SrLa2O4 (Fd-3m) was studied in HSE, where its volume equals 19.5 Å³ per atom.
B<sub>4</sub>Co<sub>5</sub>La<sub>2</sub> (#69) was studied in r²SCAN, where its volume equals 12.0 Å³ per atom.
MgPtSi (#216) was studied in PBEsol+SOC, where its volume equals 17.2 Å³ per atom.
NaFeO2 (Pmmn) was studied in r2SCAN+U+rVV10, where its volume equals 10.5 Å³ per atom. Experiment gives NaFeO2 (Pna21) a volume of 13.60 Å³/atom (diffraction).
GeIn<sub>2</sub>O<sub>6</sub>Sr (#65) was studied in r²SCAN, where its volume equals 13.6 Å³ per atom.
Within MACE-MPA-0 (machine-learned potential), Ge<sub>2</sub>PdPtSi<sub>2</sub> (#166) is found to have a volume of 17.6 Å³ per atom.
Within GGA-PBEsol, Sr4Ag4AsPBi2 (P3m1) is found to have a volume of 26.3 Å³ per atom.
GaMgPtTi (#216) was studied in r²SCAN, where its volume equals 15.9 Å³ per atom.
In<sub>2</sub>Ni (#225) (+1% (001) biaxial strain) was studied in HSE, where its volume equals 19.8 Å³ per atom.
perovskite KZnF3 (Pm-3m) (at 10 GPa) was studied in GGA-PBEsol, where its volume equals 12.1 Å³ per atom. Experimentally, KZnF3 (Pm-3m) at ambient pressure has a volume of 13.29 Å³/atom (diffraction).
A random mixed crystal of ZrV<sub>0.75</sub>Mn<sub>0.25</sub>P (#62) was studied in r²SCAN, where its volume equals 15.3 Å³ per atom.
CGe<sub>4</sub>Sn (#119) (under an applied pressure of 1 GPa) was studied in PET-OMat-S (machine-learned potential), where its volume equals 20.9 Å³ per atom.
Co<sub>2</sub>HfSb<sub>2</sub>Zr (#115) was studied in r²SCAN, where its volume equals 18.4 Å³ per atom.
Within r2SCAN+rVV10, Cs2LiEuBr6 (Fm-3m) is found to have a volume of 33.6 Å³ per atom.
Within r2SCAN+U, Ba<sub>2</sub>Co<sub>3</sub>F<sub>10</sub> (#12) is found to have a volume of 13.7 Å³ per atom.
Within r²SCAN, rock salt lithium chloride is found to have a volume of 16.7 Å³ per atom. Measurements on it find a volume of 17.00 Å³/atom (diffraction).
Within r²SCAN, BS<sub>5</sub>Sc<sub>6</sub> (#12) is found to have a volume of 17.4 Å³ per atom.
Within r²SCAN, Sc<sub>4</sub>Zr<sub>5</sub> (#166) is found to have a volume of 23.9 Å³ per atom.
Within r²SCAN, Ni<sub>3</sub>Zn<sub>5</sub> (#139) is found to have a volume of 12.1 Å³ per atom.
BaCaSe<sub>2</sub> (#123) was studied in PBEsol+D3(BJ), where its volume equals 30.0 Å³ per atom.
Within r²SCAN, GaNV<sub>2</sub> (#166) is found to have a volume of 11.7 Å³ per atom.
Within r²SCAN, Ni<sub>12</sub>P<sub>7</sub>Zr<sub>2</sub> (#174) is found to have a volume of 11.8 Å³ per atom. Experimentally, it has a volume of 11.93 Å³/atom (diffraction).
Within r²SCAN, Ce<sub>2</sub>Pd<sub>3</sub>Si<sub>3</sub> (#59) is found to have a volume of 19.2 Å³ per atom.
Bi<sub>4</sub>Ca<sub>4</sub>O<sub>13</sub>U (#83) was studied in r2SCAN+rVV10, where its volume equals 19.7 Å³ per atom.
Within r²SCAN, Co<sub>2</sub>In<sub>7</sub>Mg<sub>3</sub> (#15) is found to have a volume of 21.3 Å³ per atom.
Within r²SCAN, tetragonal CeNiRuGe2 (P4/nmm) is found to have a volume of 17.1 Å³ per atom.
Within DFT-LDA, IrSc<sub>2</sub>Zn (#225) is found to have a volume of 16.4 Å³ per atom.
Within r²SCAN, GaHf<sub>2</sub>N (#160) is found to have a volume of 15.4 Å³ per atom.
C<sub>6</sub>H<sub>10</sub>Cl<sub>4</sub>N<sub>4</sub>Pd (#2) was studied in r2SCAN+rVV10, where its volume equals 12.1 Å³ per atom.
Within GGA-PBEsol, SrNiRuGe2 (I-4m2) (-3% biaxial strain in the (001) plane) is found to have a volume of 17.6 Å³ per atom.
C<sub>16</sub>H<sub>10</sub>ZnN<sub>4</sub>O<sub>2</sub> (#2) (+2.4% axial strain in the [100] direction) was studied in r2SCAN+D3(BJ), where its volume equals 9.8 Å³ per atom.
MgScSe<sub>2</sub> (#123) was studied in PET-OMat-S (machine-learned potential), where its volume equals 20.9 Å³ per atom.